Simulation summary

Within r2SCAN+U+rVV10, TaVO5 (Pnma) is found to have a total (electronic + ionic) dielectric constant of 26.8. Within r2SCAN meta-GGA, Fe5GaP (P4/mmm) is found to have a ΔEf of -0.13 eV atom⁻¹. Within r2SCAN meta-GGA, Hf6C (P-31m) is found to have a CIELAB lightness L* of 78, a colour parameter a* of -2, a CIELAB b* of 0.00 and a C* value in CIELAB color space of 2. Ca2NiAlO5 (Ima2) was studied in r2SCAN meta-GGA, where its ΔEf equals -2.67 eV atom⁻¹. Mn substituting for Ni (next to 2 Ag, 4 Cu, 4 Ni and 2 Sn) in Ni8AgCu4Sn3 (Pmmm) (1 in 16) was studied in r2SCAN meta-GGA, where its substitution energy equals 0.00 eV. a cubic HfW2 (110)/cubic BeSe (110) Schottky contact was studied in r2SCAN+rVV10 with HSE06 band edges (remark: this method failed a lab check: a barrier's change between two metals on one substrate), where its n-type barrier height equals 1.73 eV and its p-type barrier height equals 1.61 eV. Within r2SCAN meta-GGA, AgNO3 (R3c) is found to have a stiffness coefficient c11 of 63.2 GPa, a stiffness coefficient c12 of 41.6 GPa, a stiffness coefficient c13 of 21.6 GPa, a stiffness coefficient c33 of 29.8 GPa, a stiffness coefficient c44 of 6.2 GPa and a stiffness coefficient c14 of 4.4 GPa. MnCo3 (Fm-3m) was studied in r2SCAN meta-GGA, where its average Mn Bader charge equals 0.47 e and its average Co Bader charge equals -0.16 e. Within r2SCAN meta-GGA, ZnScGaO4 (Imma) is found to have an average phonon frequency of the Zn atoms of 178 cm-1, an average phonon frequency of the Sc atoms of 297 cm-1, an average phonon frequency of the Ga atoms of 222 cm-1 and an average phonon frequency of the O atoms of 451 cm-1. double perovskite Ba2NiMoO6 (Fm-3m) was studied in r2SCAN+U shifted to the HSE06 gap, where its direct optical absorption onset E_onset at 10 μm⁻¹ equals 4.07 eV, its α_dir(589 nm) equals 0.00 per μm and its ideal solar cell efficiency for a 0.5 μm thick absorber with direct absorption only equals 0.1 %. Y3Ag4ScS8 (R-3m) was studied in r2SCAN+rVV10, where its average volume per atom equals 20.6 Å3/atom. Sc3SiTe2(1 3 1) (C2/m) was studied in RPBE (remark: on (131), next to Sc and Si, at a higher saddle than the lowest, with the bond at 1.88 Å), where its ETS for N2 dissociation in RPBE equals 0.96 eV. Va_Ga migration in β-Ga2O3 (triply negative) was studied in r2SCAN meta-GGA (remark: In 90 sites r2SCAN's value is 1.57 eV, so it may not be converged with the cell's size; not checked against measurements), where its migration barrier for a nearest-neighbor hop of 3.04 Å equals 1.14 eV. Within r2SCAN meta-GGA, La2Pt4GeSi3 (P-4m2) is found to have a density of states at the Fermi level with spin-orbit coupling of 0.47 per eV per atom. Within r2SCAN+rVV10, rhombohedral LaCuO2 (01-12) deposited on α-BaCu2S2 (001) is found to have an interface separation energy of 1.03 J m⁻², a shortest interatomic distance across the interface of 1.86 Å and a dipole-induced potential shift at the interface of -1.52 eV. RbWF6 (P-1) was studied in HSE06 hybrid DFT, where its calculated bandgap energy equals 2.05 eV. Within r2SCAN meta-GGA, Ca4Tl3Sn (P4/mmm) is found to have an intraband plasma frequency of 5.98 eV, a Fermi velocity vF (rms) of 9.34 ×10⁵ m/s, a resistivity–mean free path product (ρλ) of 13.2 ×10⁻¹⁶ Ω m², a smallest principal plasma frequency of 5.63 eV, a Drude plasma energy (maximum over directions) of 6.14 eV and a ρλ along the most favorable axis of 12.5 ×10⁻¹⁶ Ω m². Within r2SCAN+rVV10, C22H20N2O8 (P-1) is found to have an average volume per atom of 9.0 Å3/atom. Sr2MnInTe5 (Cmc21) was studied in r2SCAN+rVV10, where its average Bader volume per Sr atom equals 21.0 Å3, its average Bader volume per Mn atom equals 14.9 Å3, its average Bader volume per In atom equals 23.0 Å3 and its average Bader volume per Te atom equals 44.1 Å3. Within r2SCAN meta-GGA, YMg2Au (F-43m) is found to have an average Y Bader charge of 1.43 e, an average Mg Bader charge of 0.96 e and an average Au Bader charge of -3.35 e. Within r2SCAN meta-GGA, MgNiRuGa (Pmmm) is found to have a number of electrons in occupied 3d states per Ni atom of 9.0, an occupied Ni 3d band center relative to the Fermi level of -1.38 eV, a number of electrons in occupied 4d states per Ru atom of 7.8, an occupied Ru 4d band center relative to the Fermi level of -1.89 eV, a number of electrons in occupied 4s states per Ga atom of 1.2 and an occupied Ga 4s band center relative to the Fermi level of -7.04 eV. Within PET-OMat-S (machine-learned potential), FeCo3Ni3 (I4mm) is found to have a bulk elastic modulus of 171 GPa. Within r2SCAN meta-GGA, La4Pd3Au (Pmm2) is found to have an unscreened free-carrier plasma energy ħω_p of 4.23 eV, a smallest principal value of unscreened ħω_p of 3.41 eV, a lowest plasmon energy of 11.09 eV, a plasmonic figure of merit −ε′/ε″ at 633 nm of 0.07, a total solar absorptance of an opaque surface of 44 % and a T_lum (film thickness 10 nm) of 34 %. Sc2Mg3Al3 (P-6m2) was studied in r2SCAN meta-GGA, where its average volume per atom equals 19.5 Å3/atom. Within r2SCAN+rVV10 shifted to the HSE06 gap, Sc3GaTe6 (Cmc21) is found to have a calculated energy difference ΔE (absorption onset minus band gap) of 0.38 eV, a direct optical absorption onset E_onset at 10 μm⁻¹ of 2.11 eV, an α_dir(589 nm) of 9.9 per μm and an ideal solar cell efficiency for a 0.5 μm thick absorber with direct absorption only of 22.0 %. Within r2SCAN+rVV10, Gd3Au3Bi4 (I-43d) (T/K = 600) is found to have a phonon frequency at which cumulative κ_lat reaches 50% of the total of 22 cm-1 and a phonon frequency at which cumulative κ_lat reaches 90% of the total of 57 cm-1. AgPdIrO6 (P-31c) was studied in r2SCAN meta-GGA, where its rigidity modulus equals 33.7 GPa, its elastic modulus (E) equals 91.4 GPa, its Poisson's coefficient ν equals 0.36, its ρ equals 7.82 g/cm³, its B equals 91.5 GPa and its universal elastic anisotropy index equals 3.3. Within r2SCAN meta-GGA, Ti3W (P21/m) is found to have a ρ of 8.09 g/cm³, an energy above the convex hull of competing phases of 69 meV atom⁻¹, a cohesive energy of the solid of 5.46 eV atom⁻¹ and an electronic density of states at the Fermi level N(EF) of 1.42 per eV per atom. Na2HgOBr2 (Cmcm) was studied in r2SCAN+rVV10, where its average volume per atom equals 25.8 Å3/atom. orthorhombic LaScO3 (under uniaxial strain of +2.4% in the [010] direction) was studied in r2SCAN+D3(BJ)-ATM, where its lowest ω_opt(Γ) (< 0 if imaginary) equals 92.54 cm-1, its average high-frequency dielectric constant equals 4.625 and its n∞ (orientational average) equals 2.151. When LaScO3 (Pnma) is measured, the refractive index is 2.15 (film, ellipsometry at 400 nm). the tetragonal CsAuCl3 (112)/cubic BaSnO3 (110) heterojunction was studied in r2SCAN+rVV10 with HSE06 band edges, where its valence-band offset (CsAuCl3 minus BaSnO3) equals 1.08 eV and its conduction-band offset (CsAuCl3 minus BaSnO3) equals -0.667 eV. AgAlSnSe4 (I-4) was studied in HSE06 hybrid DFT, where its a equals 6.016 Å and its unit-cell parameter c equals 10.72 Å.